AlBP2 [I-42d] / hybrid DFT (HSE06) / heat of formation -0.44 eV/atom
americium oxychloride [P4/nmm] / DFT (r2SCAN) / lightness (L*) 43 / CIELAB a* -1 / b* value -4
AgAuIn2O4 [P-6m2], at 600 K / DFT (r2SCAN) / median mean free path of heat-carrying phonons 40 nm / median group velocity of heat-carrying phonons 2.6 km/s / median heat-carrier lifetime 13 ps
Sc2InAl2N5 [R-3m] / DFT (r2SCAN) / heat of formation -1.37 eV/atom
IGZO [P2/m], Sn_Ga-v_Zn complex, an ordered alloy / DFT (r2SCAN) (remark: the host may rearrange around Sn_Ga–v_Zn(+2); a lower state of Sn_Ga–v_Zn(+2) may be missing; the host may rearrange around v_Zn(+1); a lower state of v_Zn(+1) may be missing) / binding energy ((Sn_Ga-v_Zn)²⁺ from Sn_Ga⁺ + v_Zn⁺, positive = bound) 0.25 eV
BaPt2Zn2 [I4/mmm], at 3 GPa / vdW-DF3-opt2 / electronic DOS in a window of about ±0.2 eV centered on the Fermi energy 0.367 states/eV per atom
diamond cubic Si [Fd-3m], Au on Si's site next to interstitial Si / hybrid DFT (HSE06) (remark: Au_Si–Si_i(+1) has rearranged away from the named sites) / binding energy ((Au_Si-Si_i)⁺ from Au_Si⁻ + Si_i²⁺, positive = bound) 3.45 eV
NiAu8In5 [Amm2] / MACE-MPA-0 (machine-learned potential) (remark: doubtful: it relaxed to a cell whose proportions differ from the given one's by over 8%) / mean atomic volume 19.4 A^3/atom
MgZn3S2Se2 [Pm] / hybrid DFT (HSE06) / calculated Eg (direct) 2.878 eV
BeCN2 [P-1] / DFT (r2SCAN) / heat of formation -0.53 eV/atom
MgIrIn [P4_2/mmc] / DFT (r2SCAN) / magnetization M 0.00 μ_B/atom
RbK2GaSb2 [Ibam] / r2SCAN+rVV10 / K quadrupolar coupling magnitude 3.63 MHz / position of the highest-frequency peak in the potassium NQR spectrum 1.84 MHz / gallium electric field gradient (Vzz) 0.95 ×10²¹ V/m² / EFG asymmetry parameter η at the Ga site 0.39 / Ga quadrupolar coupling magnitude 3.93 MHz / position of the highest-frequency peak in the gallium NQR spectrum 2.02 MHz
Fe3Ga [Immm] / DFT-PBEsol / magnetization M 1.65 μ_B/atom
Li2Pd(OH)6 [P-3] / r2SCAN+rVV10 / in-plane (ab) electron effective mass 2.1 m₀ / effective electron mass in the c direction 1.2 m₀
Y3RhIr2Zn3 [P-62m] / DFT (r2SCAN) / real relative permittivity (n² − k²) at 633 nm -2.0 / imaginary dielectric function ε2(633 nm) 21
SrPd9Sb2 [I41/amd] / DFT (r2SCAN) / 4d-projected electron count per Pd site in the occupied bands 9.4 / palladium 4d band centre (filled states only, Fermi level at zero) -2.81 eV / 5s-projected electron count per Sb site in the occupied bands 1.6 / antimony 5s band centre (filled states only, Fermi level at zero) -10.37 eV / 5p-projected electron count per Sb site in the occupied bands 3.2 / antimony 5p band centre (filled states only, Fermi level at zero) -4.86 eV
HfI4 [C2/c] / r2SCAN+rVV10 and r2SCAN / wavenumber of the most intense infrared band 146 cm^-1 / IR intensity of the most intense mode 125 km/mol / sum of infrared (IR) band intensities 445 km/mol / max. polar LO freq. 201 cm^-1
Al2SiTe [I-42d], (001) slab, terminated by half a plane of Al, with SiTe beneath, from the bulk band edges / hybrid DFT (HSE06) / surface electron affinity χ 3.78 eV
O3-NaRhO2 / r2SCAN shifted to the HSE06 gap / ordinary refractive index at 589 nm 2.52 / index of refraction for c-polarized light (589 nm) 2.13
FeNi5 [Pmmm], +2.25% shear strain between [001] and [010] / DFT (LDA) / magnetization M 0.94 μ_B/atom
KNb8O14 [Pbam] / DFT (r2SCAN) / average partial charge on potassium by Bader partitioning 0.86 e / average partial charge on niobium by Bader partitioning 2.07 e / average partial charge on oxygen by Bader partitioning -1.25 e
La2Ga2Se [R-3m] / r2SCAN+rVV10 / resistivity–mean free path product along the worst axis 39.0 ×10⁻¹⁶ Ω m²
rubidium tetrabromoaurate [P2_1/c] / r2SCAN+rVV10 / heat of formation -0.85 eV/atom; vs measured: formation enthalpy -0.8594 eV/atom (isoperibol solution calorimetry)
Ba4CaCu2Cr4F28 [C2] / r2SCAN+U shifted to the HSE06 gap / calculated absorption onset relative to the band gap 0.01 eV / E_onset (direct absorption, α = 10/μm) 1.38 eV / direct absorption coefficient at 589 nm 0.25 per μm / maximum theoretical PV efficiency for a 0.5-micrometer-thick absorber (direct absorption only) 24.6 %